{"formula": "monoclinic GaZnPt", "sg": "#8", "xc": "r²SCAN", "energy above the convex hull [meV atom⁻¹]": 43, "cohesive energy Ec [eV/atom]": 3.86, "D(EF) [per eV per atom]": 0.35, "band value of the electronic specific heat coefficient [mJ/(mol K²)]": 2.46, "density ρ [g/cm3]": 10.87, "heat of formation with spin-orbit effects included [eV/atom]": -0.508}
{"formula": "monoclinic Sn4Cu4Ca3", "sg": "#12", "xc": "r²SCAN", "energy above the convex hull [meV atom⁻¹]": 46, "cohesive energy Ec [eV/atom]": 3.55, "D(EF) [per eV per atom]": 0.45, "band value of the electronic specific heat coefficient [mJ/(mol K²)]": 11.6, "density ρ [g/cm3]": 5.65, "heat of formation with spin-orbit effects included [eV/atom]": -0.383}
{"formula": "orthorhombic SnNi2Gd2", "sg": "#65", "xc": "r²SCAN", "energy above the convex hull [meV atom⁻¹]": 34, "cohesive energy Ec [eV/atom]": 4.66, "D(EF) [per eV per atom]": 0.67, "band value of the electronic specific heat coefficient [mJ/(mol K²)]": 7.90, "density ρ [g/cm3]": 8.89, "heat of formation with spin-orbit effects included [eV/atom]": -0.546}
{"formula": "orthorhombic RhNbTa6", "sg": "#38", "xc": "r²SCAN", "energy above the convex hull [meV atom⁻¹]": 1, "cohesive energy Ec [eV/atom]": 7.64, "D(EF) [per eV per atom]": 0.70, "band value of the electronic specific heat coefficient [mJ/(mol K²)]": 13.28, "density ρ [g/cm3]": 15.3, "heat of formation with spin-orbit effects included [eV/atom]": -0.194}
{"formula": "hexagonal SnNiLa", "sg": "#189", "xc": "r²SCAN", "energy above the convex hull [meV atom⁻¹]": 14, "cohesive energy Ec [eV/atom]": 4.58, "D(EF) [per eV per atom]": 0.24, "band value of the electronic specific heat coefficient [mJ/(mol K²)]": 1.68, "density ρ [g/cm3]": 7.91, "heat of formation with spin-orbit effects included [eV/atom]": -0.638, "experiment": "SnNiLa (Pnma): Sommerfeld coefficient 11.4 mJ/(mol K²) (at low temperatures, from the heat capacity)"}
{"formula": "cubic Cr4NbZr", "sg": "#216", "xc": "r²SCAN", "energy above the convex hull [meV atom⁻¹]": 156, "cohesive energy Ec [eV/atom]": 4.19, "D(EF) [per eV per atom]": 0.55, "band value of the electronic specific heat coefficient [mJ/(mol K²)]": 7.74, "density ρ [g/cm3]": 7.57}
{"formula": "orthorhombic CuRh4Ta3", "sg": "#51", "xc": "r²SCAN", "energy above the convex hull [meV atom⁻¹]": 51, "cohesive energy Ec [eV/atom]": 6.65, "D(EF) [per eV per atom]": 0.58, "band value of the electronic specific heat coefficient [mJ/(mol K²)]": 10.96, "density ρ [g/cm3]": 14.17, "heat of formation with spin-orbit effects included [eV/atom]": -0.459}
{"formula": "orthorhombic AgPd4Mn", "sg": "#47", "xc": "r²SCAN", "energy above the convex hull [meV atom⁻¹]": 37, "cohesive energy Ec [eV/atom]": 3.98, "D(EF) [per eV per atom]": 0.39, "band value of the electronic specific heat coefficient [mJ/(mol K²)]": 5.58, "density ρ [g/cm3]": 10.66}
{"formula": "orthorhombic Ag6HfSc", "sg": "#25", "xc": "r²SCAN", "energy above the convex hull [meV atom⁻¹]": 49, "cohesive energy Ec [eV/atom]": 3.55, "D(EF) [per eV per atom]": 0.45, "band value of the electronic specific heat coefficient [mJ/(mol K²)]": 8.56, "density ρ [g/cm3]": 10.04, "heat of formation with spin-orbit effects included [eV/atom]": -0.097}
{"formula": "Y3Rh2Sn3", "sg": "P-62m", "xc": "r²SCAN", "energy above the convex hull [meV atom⁻¹]": 85, "cohesive energy Ec [eV/atom]": 4.97, "D(EF) [per eV per atom]": 0.54, "band value of the electronic specific heat coefficient [mJ/(mol K²)]": 10.16, "density ρ [g/cm3]": 7.53, "heat of formation with spin-orbit effects included [eV/atom]": -0.841}
{"formula": "cubic AgCa3O", "sg": "#221", "xc": "r²SCAN", "energy above the convex hull [meV atom⁻¹]": 74, "cohesive energy Ec [eV/atom]": 3.74, "D(EF) [per eV per atom]": 0.40, "band value of the electronic specific heat coefficient [mJ/(mol K²)]": 4.65, "density ρ [g/cm3]": 3.65}
{"formula": "tetragonal Cu2Pt5Zr", "sg": "#139", "xc": "r²SCAN", "energy above the convex hull [meV atom⁻¹]": 20, "cohesive energy Ec [eV/atom]": 5.87, "D(EF) [per eV per atom]": 0.40, "band value of the electronic specific heat coefficient [mJ/(mol K²)]": 7.52, "density ρ [g/cm3]": 16.66, "heat of formation with spin-orbit effects included [eV/atom]": -0.607}